DFT results

AlTi3 (space group P63/mmc, No. 194)
functional: r2SCAN
shear modulus: 65 GPa
elastic modulus (E): 165 GPa
expt.: shear modulus = 59 GPa, Young's modulus = 145 GPa (polycrystal, 298 K, stoichiometric binary)

ScAlGe2 (space group P4/mmm)
functional: r2SCAN
E_f: -0.34 eV/atom

Sc/SiGe(001) interface
functional: r2SCAN
specific interfacial energy: -2.59 J m⁻²

Bi2CaS4 (space group Cmcm, No. 63)
functional: HSE06
mass per unit volume: 5.537 g/cc
avg. NN distance r_NN: 2.763 Å
a-axis length: 3.950 Å
length of lattice vector b: 13.15 Å
unit-cell edge length c: 13.53 Å
⟨d_NN⟩ (Ca site, 6-fold coordination): 2.936 Å

Ca3Ga2Al3 (space group P63/mmc)
functional: r2SCAN
real part of the dielectric function at 633 nm: 0.51
ε″(633 nm): 20

MnTbSb2 (space group P4/nmm, No. 129), -1.2% (001) biaxial strain
functional: PBEsol
average volume per atom: 22.0 Å³/atom

W2BaP2 (space group I4/mmm, No. 139)
functional: r2SCAN
Ba 5d projected DOS at the Fermi level (states/eV per Ba atom): 0.31
W 5d projected DOS at the Fermi level (states/eV per W atom): 0.73
P 3p projected DOS at the Fermi level (states/eV per P atom): 0.088

CsPbRhCl6 (space group P312)
functional: r2SCAN+rVV10 shifted to the HSE06 gap
static refractive index n(0): 1.83
high-frequency dielectric constant: 3.34
refractive index at 589 nm: 1.88
long-wavelength birefringence: 0.047
birefringence Δn at 589 nm: 0.055
V-number: 20